Computed values

[r²SCAN+U] MgV2O4 [I-4]: computed band-gap energy = 0.7 eV
[r2SCAN] La2Be2TiO7 [P-421m]: density = 5.08 g/cm³, E_hull (compound itself excluded from the hull) = 23 meV per atom, atomization energy per atom = 6.76 eV per atom
[r2SCAN] Pr₃Si₂O₈Cl [C2/c]: density = 5.29 g/cm³, E_hull (compound itself excluded from the hull) = -22 meV per atom
[r2SCAN] VCrB₂ [Amm2]: solar absorptance of a flat surface = 42 %, −Re(ε)/Im(ε) at a wavelength of 633 nm = 0.01, reflectivity at 633 nm = 56 %, reflectance difference between polarizations at 633 nm = 3 points, ωp,mid/ωp,max (principal values) = 0.98
[r²SCAN+rVV10] Lu₄CuTe₈ [Pm]: mean atomic volume = 28 Å³ per atom
[LDA (VWN)] BN [P6̄m2], -3% biaxial strain in the (0001) plane: computed direct band gap = 4.515 eV [lab value: BN (hexagonal (layered), P63/mmc): smallest direct gap = 6.42 eV (film, 300 K, photocurrent excitation spectroscopy)]
[WC] rock-salt ScN, +1.5% biaxial strain in the (001) plane (remark: without LO-TO splitting): highest optical phonon frequency at Γ = 336 cm^-1 [lab value: ScN (Fm-3m): highest zone-centre phonon = 340.7 cm⁻¹ (film, spectroscopic ellipsometry)]
[PBE] Ti₃AuO [Pm3̄m]: enthalpy of formation = -1.3 eV per atom
[a learned potential, quasi-harmonic to first order, on a structure that the potential relaxed and DFT didn't] NaLa3O4 [Pm-3m]: αc (300 K, MLIP) = 9.1 10⁻⁶/K
[HSE06] Cs₂KZrOF₅ [I4mm]: computed smallest valence-to-conduction band separation at the same k-point = 6.70 eV
[r2SCAN] NbSSe [P63mc], sheet, 3 layers: total density of states (TDOS) at EF = 0.958 states/eV per atom
[CHGNet 0.3.0 (machine-learned potential)] AlB2-type NbB2 [P6/mmm]: minimum optical phonon frequency ω_min at the Γ point (imaginary modes negative) = 121.0 cm^-1
[SevenNet-0 (machine-learned potential)] Cr₂SbTe [P6̄m2], -1.2% biaxial strain in the (0001) plane: strain energy per atom = 1.291 meV per atom, avg. in-plane stress (+ = tension) = -0.783 GPa
[r2SCAN] Li₃YSb₂ [P3̄m1]: mean atomic volume = 21 Å³ per atom
[r²SCAN, from the optical spectrum] Dy4TiS6 [C2/m]: Drude plasma frequency = 3.02 eV
[r2SCAN] TiNbB₄ [P6/mmm]: density = 5.75 g/cm³, E_hull (compound itself excluded from the hull) = -16 meV per atom, atomization energy per atom = 6.93 eV per atom, total DOS at the Fermi energy = 0.23 per eV per atom
[GW (G₀W₀@r²SCAN)] Hf(AsO₄)Cl [P4/nmm], start: r²SCAN: computed band-gap energy = 7.2 eV
[PBEsol] Al₄P₃As [P4̄m2]: n_avg (long-wavelength limit, mean over directions) = 2.935
[r²SCAN, of the electrons alone, at long wavelengths] ZrTiO₄ [Pc]: refractive index = 2.358, birefringence magnitude = 0.137 [lab value: ZrTiO4 (Pbcn): refractive index = 2.2 (film, at 500 nm)]
[r2SCAN] ZrNb7 [P4/mmm]: E_hull (compound itself excluded from the hull) = 48 meV per atom, total DOS at the Fermi energy = 1.54 per eV per atom
[PBE] BaAu2P4 [Fddd]: enthalpy of formation = -0.5 eV per atom
[r2SCAN] Ba₃Mg₄Ir₄ [I4̄3m]: density = 7.75 g/cm³, atomization energy per atom = 4.01 eV per atom, total DOS at the Fermi energy = 0.06 per eV per atom
[r2SCAN] TiRh₃H [Pm3̄m]: total magnetic moment per atom = 0.0 μ_B/atom
[r2SCAN] KThF₄ [Pm]: density = 6.18 g/cm³, E_hull (compound itself excluded from the hull) = 228 meV per atom, atomization energy per atom = 5.35 eV per atom
[PBEsol] face-centered cubic Al, at 5 GPa: electrical resistivity at 300 K = 2 micro-ohm cm [lab value: Al (Fm-3m) at ambient pressure: resistivity = 2.82 μΩ cm (300 K)]
[PBEsol] NaCl-type MgSe, at 4.5 GPa: bulk modulus = 83 GPa [lab value: MgSe (Fm-3m): bulk modulus = 62.8 GPa (powder, energy-dispersive X-ray diffraction under pressure)]
[RPBE] SrVO₃ [Pm3̄m], on the lattice of SrMoO3: computed band-gap energy = 0.0 eV
[PBEsol] CoAgAl₃ [P3m1]: computed band-gap energy = 0.0 eV
[r2SCAN] YPSe [P4/nmm]: mean atomic volume = 21 Å³ per atom
[r²SCAN fit to orders] Mn₄TlP₃ [P4/mmm], transition: Néel: Curie-Weiss temperature from energy mapping = -1656 K, spin-wave bandwidth (total-energy mapping method) = 181 meV, magnon velocity from energy mapping = 34.3 km s⁻¹
[G₀W₀@r²SCAN (with r²SCAN's spin-orbit coupling added)] SrBiO2I [Cmcm]: computed minimum direct band gap (G0W0+SOC) = 4.60 eV, computed difference between the direct and fundamental band gaps (G0W0+SOC) = 0.21 eV
[r2SCAN] Ta₃MoC₂ [P3m1] (remark: without LO-TO splitting): highest optical phonon frequency at Γ = 658 cm^-1